We ran PBEsol+DMFT on Fe4IrAl5 (#123) and found that its electronic heat capacity coefficient γ is 46.04 mJ/(mol K²).

We ran DFT (r2SCAN) on Nb2PdSi2 (C2/m) and found that its energy above hull is 38 meV/atom, its cohesive energy is 5.92 eV/atom, its states at Fermi level is 0.20 per eV per atom, its unenhanced Sommerfeld coefficient is 2.40 mJ/(mol K²) and its density is 7.53 g/cm³.

We ran r²SCAN+DMFT at 600 K with a fixed double counting on TiTa5C6 (C2/m) and found that its magnetic ions' share of the states at the poorer edge of the gap by DMFT, taken as 0 if there is no gap or a wide band sets it is 0.00 % and its electronic heat capacity coefficient by DMFT is 9.0 mJ/(mol K²).

When BaCuSb2Te4 (#63) is calculated with r²SCAN+rVV10, the energy above hull is 105 meV/atom, the cohesive energy is 3.25 eV/atom, the states at Fermi level is 0.19 per eV per atom, the unenhanced Sommerfeld coefficient is 3.68 mJ/(mol K²), the density is 6.30 g/cm³ and the formation energy with spin-orbit coupling is -0.501 eV/atom.

We ran PBEsol+DMFT on Nb2AuC (#194) (+3% biaxial strain in the (11-20) plane) and found that its electronic heat capacity coefficient γ is 5.864 mJ/(mol K²).

We ran PBEsol+DMFT on W2MoPt (#123) and found that its electronic heat capacity coefficient γ is 7.704 mJ/(mol K²).

We ran PBEsol+DMFT on Ti2Mn2Pt2AlGe (P-4m2) and found that its electronic heat capacity coefficient γ is 20.472 mJ/(mol K²).

When YTiSbO6 (P-31c) is calculated with DFT (r2SCAN), the vibrational entropy (50 K) is 9.0 J/(mol K), the vibrational entropy (100 K) is 36.0 J/(mol K), the vibrational entropy (200 K) is 100.8 J/(mol K), the vibrational entropy (298 K) is 160.2 J/(mol K), the vibrational entropy (600 K) is 293.4 J/(mol K) and the vibrational entropy (1000 K) is 402.3 J/(mol K).

We ran r²SCAN+U on ZnNiFeF6 (#102) and found that its vibrational entropy (50 K) is 12.6 J/(mol K), its vibrational entropy (100 K) is 52.2 J/(mol K), its vibrational entropy (200 K) is 141.3 J/(mol K), its vibrational entropy (298 K) is 212.4 J/(mol K), its vibrational entropy (600 K) is 356.4 J/(mol K) and its vibrational entropy (1000 K) is 468.0 J/(mol K).

We ran DFT (r2SCAN) on Ca2ZnGa7 (#115) and found that its energy above hull is 1 meV/atom, its cohesive energy is 2.98 eV/atom, its states at Fermi level is 0.21 per eV per atom, its unenhanced Sommerfeld coefficient is 4.9 mJ/(mol K²) and its density is 5.41 g/cm³.

When TiFe2Si3 (#65) is calculated with PBEsol+DMFT, the electronic heat capacity coefficient γ is 11.178 mJ/(mol K²).

We ran r²SCAN+rVV10 on La4BiSb3 (#139) and found that its energy above hull is 1 meV/atom, its cohesive energy is 4.95 eV/atom, its states at Fermi level is 0.07 per eV per atom, its unenhanced Sommerfeld coefficient is 1.36 mJ/(mol K²), its density is 6.66 g/cm³ and its formation energy with spin-orbit coupling is -1.468 eV/atom.

We ran DFT (r2SCAN) on Nd2Ni7P4 (#31) and found that its energy above hull is 0.0 meV/atom, its states at Fermi level is 0.58 per eV per atom, its unenhanced Sommerfeld coefficient is 17.8 mJ/(mol K²) and its density is 7.65 g/cm³.

When TiCrGaC (P-6m2) is calculated with DFT (r2SCAN), the energy above hull is 73 meV/atom, the cohesive energy is 5.14 eV/atom, the states at Fermi level is 0.26 per eV per atom, the unenhanced Sommerfeld coefficient is 2.48 mJ/(mol K²) and the density is 5.96 g/cm³.

When ordered Hf0.5Ti0.5B2 (#71) is calculated with PBEsol+DMFT, the electronic heat capacity coefficient γ is 0.951 mJ/(mol K²).

When Y5IrTe4 (#139) is calculated with r²SCAN+rVV10, the energy above hull is 94 meV/atom, the cohesive energy is 5.34 eV/atom, the states at Fermi level is 0.51 per eV per atom, the unenhanced Sommerfeld coefficient is 12.1 mJ/(mol K²), the density is 6.81 g/cm³ and the formation energy with spin-orbit coupling is -1.393 eV/atom.

We ran r²SCAN, harmonic, at constant volume on thorium titanate (ThTi2O6) (#12) (element: Th) and found that its harmonic heat capacity at 298 K by r2SCAN is 171.0 J/(mol K).

When pyrite-type SiAs2 (Pa-3) is calculated with PET-OMAD-S (machine-learned potential), the lowest optical phonon at the zone centre (negative if imaginary) is 96.31 cm⁻¹, the mean linear thermal expansion coefficient at 300 K is 10.44 10⁻⁶/K, the mean Grüneisen parameter at 300 K is 1.296, the heat capacity at constant pressure at 300 K is 69.21 J/(mol K) and the entropy at 298.15 K is 86.01 J/(mol K).

When CrIr3 (Pm-3m) is calculated with PBEsol+DMFT, the electronic heat capacity coefficient γ is 18.044 mJ/(mol K²).

We ran DFT (r2SCAN) on Mo2Al8Si (C2/m) and found that its energy above hull is 109 meV/atom, its cohesive energy is 4.24 eV/atom, its states at Fermi level is 0.35 per eV per atom, its unenhanced Sommerfeld coefficient is 9.2 mJ/(mol K²) and its density is 4.12 g/cm³.

When LaCrN2H (#123) is calculated with DFT (r2SCAN), the energy above hull is 90 meV/atom, the cohesive energy is 4.82 eV/atom, the states at Fermi level is 0.21 per eV per atom, the unenhanced Sommerfeld coefficient is 2.50 mJ/(mol K²) and the density is 6.71 g/cm³.

When SbB2O4F (#145) is calculated with DFT (r2SCAN), the vibrational entropy (50 K) is 8.0 J/(mol K), the vibrational entropy (100 K) is 29.6 J/(mol K), the vibrational entropy (200 K) is 74.4 J/(mol K), the vibrational entropy (298 K) is 114.4 J/(mol K), the vibrational entropy (600 K) is 215.2 J/(mol K) and the vibrational entropy (1000 K) is 306.4 J/(mol K).

We ran r²SCAN+rVV10 on RbPTeSe3 (#12) and found that its energy above hull is 20 meV/atom, its cohesive energy is 3.02 eV/atom, its states at Fermi level is 0.30 per eV per atom, its unenhanced Sommerfeld coefficient is 4.26 mJ/(mol K²), its density is 4.57 g/cm³ and its formation energy with spin-orbit coupling is -0.520 eV/atom.

When La2PtIn3 (#194) is calculated with DFT (r2SCAN), the energy above hull is 131 meV/atom, the cohesive energy is 4.21 eV/atom, the states at Fermi level is 0.48 per eV per atom, the unenhanced Sommerfeld coefficient is 6.72 mJ/(mol K²), the density is 9.17 g/cm³ and the formation energy with spin-orbit coupling is -0.750 eV/atom.

When NaVO2F2 (#4) is calculated with DFT (r2SCAN), the vibrational entropy (100 K) is 36.6 J/(mol K), the vibrational entropy (200 K) is 90.0 J/(mol K), the vibrational entropy (298 K) is 133.2 J/(mol K), the vibrational entropy (600 K) is 223.8 J/(mol K) and the vibrational entropy (1000 K) is 296.4 J/(mol K).

We ran PBEsol+DMFT on ZrTaV4 (#24) and found that its electronic heat capacity coefficient γ is 28.848 mJ/(mol K²).

When Nb4C2SbAs (#187) is calculated with DFT (r2SCAN), the energy above hull is 35 meV/atom, the cohesive energy is 6.42 eV/atom, the states at Fermi level is 0.46 per eV per atom, the unenhanced Sommerfeld coefficient is 8.80 mJ/(mol K²), the density is 8.12 g/cm³ and the formation energy with spin-orbit coupling is -0.619 eV/atom.

We ran DFT (r2SCAN) on BaSr2Zn6 (P6/mmm) and found that its energy above hull is 13 meV/atom, its cohesive energy is 1.83 eV/atom, its states at Fermi level is 0.74 per eV per atom, its unenhanced Sommerfeld coefficient is 15.66 mJ/(mol K²) and its density is 4.97 g/cm³.

When silicon disulfide (SiS2) (#14) is calculated with r²SCAN+rVV10, the isochoric heat capacity (50 K) is 13.5 J/(mol K), the isochoric heat capacity (100 K) is 29.1 J/(mol K), the isochoric heat capacity (200 K) is 49.8 J/(mol K), the isochoric heat capacity (298 K) is 60.3 J/(mol K), the isochoric heat capacity (600 K) is 70.5 J/(mol K) and the isochoric heat capacity (1000 K) is 73.2 J/(mol K). In the lab, SiS2 (Ibam) shows a heat capacity of 61.62 J/(mol K) (298.15 K, adiabatic calorimetry).

We ran a learned potential, harmonic, on a structure that the potential relaxed and DFT didn't on Zr5Al3 (P-3m1) and found that its ratio of the lowest phonon gap's upper edge to its lower (1 if there is no gap) by a learned potential is 1.03, its zero-point energy by a learned potential is 35.1 meV per atom and its vibrational entropy at 298 K by a learned potential is 245.6 J/(mol K).

When RbMoSeO6 (P312) (+3% uniaxial strain along [11-20], other dimensions held) is calculated with PBEsol+DMFT, the electronic heat capacity coefficient γ is 5.355 mJ/(mol K²).

When TiPSe4 (P2/m) is calculated with PBEsol+DMFT, the electronic heat capacity coefficient γ is 6.360 mJ/(mol K²).